Simulation summary

| compound | symmetry | theory | remark | result | expt. |
|---|---|---|---|---|---|
| tetragonal MgNi2O4 (magnesium nickel oxide) | I41/a | r²SCAN+U | - | highest phonon frequency 694 cm-1; highest longitudinal phonon frequency at gamma 684 cm-1; mean phonon frequency 405 cm-1; Debye temperature of the mean phonon frequency 777 K; widest phonon gap 0 cm-1; zero point energy 75.3 meV/atom | - |
| tetragonal CZGeSe | I-4 | DFT (r2SCAN) | - | highest phonon frequency 269 cm-1; highest longitudinal phonon frequency at gamma 265 cm-1; mean phonon frequency 152 cm-1; Debye temperature of the mean phonon frequency 292 K; widest phonon gap 20 cm-1; zero point energy 28.3 meV/atom | Cu2ZnGeSe4 (I-42m): Debye temperature = 260 K (polycrystal, from elastic constants, from ultrasonic pulse-echo speeds of sound) |
| rhombohedral Li3Y3HfS8 (lithium yttrium hafnium sulfide) | R-3m | DFT (r2SCAN) | - | highest phonon frequency 353 cm-1; highest longitudinal phonon frequency at gamma 353 cm-1; mean phonon frequency 202 cm-1; Debye temperature of the mean phonon frequency 387 K; widest phonon gap 0 cm-1; zero point energy 37.5 meV/atom | - |
| monoclinic InWO4 (indium tungsten oxide) | P21/c | r²SCAN+U | - | highest phonon frequency 839 cm-1; mean phonon frequency 353 cm-1; Debye temperature of the mean phonon frequency 678 K; widest phonon gap 7 cm-1; zero point energy 65.7 meV/atom; isochoric specific heat at 298 K 0.317 J/(g K) | - |
| orthorhombic Ba(XeF2)5(AsF6)2 | Fmmm | DFT (r2SCAN) | - | highest phonon frequency 718 cm-1; highest longitudinal phonon frequency at gamma 718 cm-1 | - |
| monoclinic AgCr(SO4)2 | C2/m | r²SCAN+U | - | highest phonon frequency 1278 cm-1; mean phonon frequency 491 cm-1; Debye temperature of the mean phonon frequency 941 K; widest phonon gap 265 cm-1; zero point energy 91.3 meV/atom; isochoric specific heat at 298 K 0.554 J/(g K) | - |
| triclinic Mn2FeWO6 (manganese iron tungsten oxide) | P1 | r²SCAN+U | - | highest phonon frequency 791 cm-1; highest longitudinal phonon frequency at gamma 791 cm-1; mean phonon frequency 329 cm-1; Debye temperature of the mean phonon frequency 631 K; widest phonon gap 48 cm-1; zero point energy 61.2 meV/atom | - |
| tetragonal neodymium hydride oxide | P4/nmm | DFT (r2SCAN) | - | highest phonon frequency 1134 cm-1; highest longitudinal phonon frequency at gamma 1126 cm-1; mean phonon frequency 478 cm-1; Debye temperature of the mean phonon frequency 917 K; widest phonon gap 186 cm-1; zero point energy 88.9 meV/atom | - |
| rhombohedral SrRu3O12 (strontium ruthenium oxide) | R3c | DFT (r2SCAN) | has imaginary modes; may be too low, without LO-TO splitting | highest phonon frequency 971 cm-1 | - |
| monoclinic InSeS | P21/c | r²SCAN+rVV10 | - | highest phonon frequency 345 cm-1; mean phonon frequency 164 cm-1; Debye temperature of the mean phonon frequency 315 K; widest phonon gap 18 cm-1; zero point energy 30.5 meV/atom; isochoric specific heat at 298 K 0.310 J/(g K) | - |
| rhombohedral Ca2LaNbO6 (calcium lanthanum niobium oxide) | R3 | DFT (r2SCAN) | - | highest phonon frequency 728 cm-1; highest longitudinal phonon frequency at gamma 728 cm-1; mean phonon frequency 315 cm-1; Debye temperature of the mean phonon frequency 603 K; widest phonon gap 82 cm-1; zero point energy 58.5 meV/atom | - |
| monoclinic Cu2ZnGeTe3S | Cm | r²SCAN+rVV10 | may be too low, without LO-TO splitting | highest phonon frequency 318 cm-1 | - |
| spinel LiFeCr4O8 | - | r²SCAN+U | - | highest phonon frequency 696 cm-1; highest longitudinal phonon frequency at gamma 686 cm-1; mean phonon frequency 417 cm-1; Debye temperature of the mean phonon frequency 800 K; widest phonon gap 35 cm-1; zero point energy 77.6 meV/atom | - |
| triclinic MnPO3F·2H2O | P-1 | r²SCAN+U+rVV10 | - | highest phonon frequency 3677 cm-1; highest longitudinal phonon frequency at gamma 3677 cm-1; mean phonon frequency 847 cm-1; Debye temperature of the mean phonon frequency 1625 K; widest phonon gap 1641 cm-1; zero point energy 157.6 meV/atom | - |
| rhombohedral KPrO2 (potassium praseodymium oxide) | R-3m | DFT (r2SCAN) | - | highest phonon frequency 496 cm-1; highest longitudinal phonon frequency at gamma 496 cm-1; mean phonon frequency 231 cm-1; Debye temperature of the mean phonon frequency 444 K; widest phonon gap 0 cm-1; zero point energy 43.0 meV/atom | - |
| cubic Sn3As4 (tin arsenide) | P-43m | r²SCAN+rVV10 | - | highest phonon frequency 238 cm-1; highest longitudinal phonon frequency at gamma 237 cm-1; mean phonon frequency 144 cm-1; Debye temperature of the mean phonon frequency 276 K; widest phonon gap 0 cm-1; zero point energy 26.8 meV/atom | - |
| triclinic vanadium trioxide | P-1 | r²SCAN+U | - | highest phonon frequency 766 cm-1; highest longitudinal phonon frequency at gamma 753 cm-1; mean phonon frequency 384 cm-1; Debye temperature of the mean phonon frequency 737 K; widest phonon gap 0 cm-1; zero point energy 71.4 meV/atom | V2O3 (phase not stated): Debye temperature = 610 K (150 to 273 K, calorimetric) |
| CaLaMnMoO6 | Pc | r²SCAN+U | - | highest phonon frequency 714 cm-1; highest longitudinal phonon frequency at gamma 707 cm-1; mean phonon frequency 308 cm-1; Debye temperature of the mean phonon frequency 590 K; widest phonon gap 37 cm-1; zero point energy 57.2 meV/atom | - |
| rhombohedral Al2(CN2)3 | R-3c | DFT (r2SCAN) | - | highest phonon frequency 2316 cm-1; mean phonon frequency 664 cm-1; Debye temperature of the mean phonon frequency 1273 K; widest phonon gap 681 cm-1; zero point energy 123.5 meV/atom; isochoric specific heat at 298 K 0.925 J/(g K) | - |
| monoclinic Mg2Si5N8 | Cc | DFT (r2SCAN) | - | highest phonon frequency 1124 cm-1; highest longitudinal phonon frequency at gamma 1124 cm-1; mean phonon frequency 564 cm-1; Debye temperature of the mean phonon frequency 1082 K; widest phonon gap 8 cm-1; zero point energy 104.9 meV/atom | - |
| orthorhombic magnesium manganese(III) oxide | Imma | r²SCAN+U | - | highest phonon frequency 738 cm-1; highest longitudinal phonon frequency at gamma 738 cm-1; mean phonon frequency 390 cm-1; Debye temperature of the mean phonon frequency 748 K; widest phonon gap 0 cm-1; zero point energy 72.5 meV/atom | - |
| gibbsite (alumina trihydrate) | - | r²SCAN+rVV10 | - | highest phonon frequency 3748 cm-1; highest longitudinal phonon frequency at gamma 3748 cm-1; mean phonon frequency 1001 cm-1; Debye temperature of the mean phonon frequency 1919 K; widest phonon gap 2268 cm-1; zero point energy 186.1 meV/atom | - |
| Sm2O2(CN2) | P-3m1 | DFT (r2SCAN) | - | highest phonon frequency 2215 cm-1; highest longitudinal phonon frequency at gamma 2215 cm-1; mean phonon frequency 443 cm-1; Debye temperature of the mean phonon frequency 849 K; widest phonon gap 717 cm-1; zero point energy 82.3 meV/atom | - |
| monoclinic Sr2CaRhO6 (strontium calcium rhodium oxide) | P21/c | DFT (r2SCAN) | - | highest phonon frequency 708 cm-1; mean phonon frequency 306 cm-1; Debye temperature of the mean phonon frequency 587 K; widest phonon gap 44 cm-1; zero point energy 56.9 meV/atom; isochoric specific heat at 298 K 0.489 J/(g K) | - |
| tetragonal ZnGa2GeN4 | I-42m | DFT (r2SCAN) | - | highest phonon frequency 785 cm-1; highest longitudinal phonon frequency at gamma 785 cm-1; mean phonon frequency 419 cm-1; Debye temperature of the mean phonon frequency 805 K; widest phonon gap 138 cm-1; zero point energy 78.0 meV/atom | - |
| trigonal SrTiTeO6 | P-31c | DFT (r2SCAN) | - | highest phonon frequency 736 cm-1; highest longitudinal phonon frequency at gamma 736 cm-1; mean phonon frequency 380 cm-1; Debye temperature of the mean phonon frequency 729 K; widest phonon gap 40 cm-1; zero point energy 70.6 meV/atom | - |
| triclinic AgTiF6 (silver titanium fluoride) | P-1 | DFT (r2SCAN) | - | highest phonon frequency 729 cm-1; highest longitudinal phonon frequency at gamma 729 cm-1; mean phonon frequency 274 cm-1; Debye temperature of the mean phonon frequency 525 K; widest phonon gap 0 cm-1; zero point energy 50.9 meV/atom | - |
| orthorhombic ZrSnSe4 (zirconium tin selenide) | Imm2 | r²SCAN+rVV10 | - | highest phonon frequency 304 cm-1; highest longitudinal phonon frequency at gamma 298 cm-1; mean phonon frequency 138 cm-1; Debye temperature of the mean phonon frequency 264 K; widest phonon gap 49 cm-1; zero point energy 25.6 meV/atom | - |
| CaIrO3 | P6322 | DFT (r2SCAN) | has imaginary modes; may be too low, without LO-TO splitting | highest phonon frequency 653 cm-1 | - |
| spinel HgAl2Se4 | - | DFT (r2SCAN) | - | highest phonon frequency 371 cm-1; mean phonon frequency 169 cm-1; Debye temperature of the mean phonon frequency 325 K; widest phonon gap 17 cm-1; zero point energy 31.5 meV/atom; isochoric specific heat at 298 K 0.286 J/(g K) | - |
| triclinic CsLiN2H4S2O6 | P-1 | DFT (r2SCAN) | - | highest phonon frequency 3488 cm-1; highest longitudinal phonon frequency at gamma 3483 cm-1; mean phonon frequency 801 cm-1; Debye temperature of the mean phonon frequency 1536 K; widest phonon gap 1687 cm-1; zero point energy 148.9 meV/atom | - |
| orthorhombic magnesium chromate(VI) | Cmcm | DFT (r2SCAN) | - | highest phonon frequency 1053 cm-1; highest longitudinal phonon frequency at gamma 1053 cm-1; mean phonon frequency 434 cm-1; Debye temperature of the mean phonon frequency 832 K; widest phonon gap 333 cm-1; zero point energy 80.7 meV/atom | - |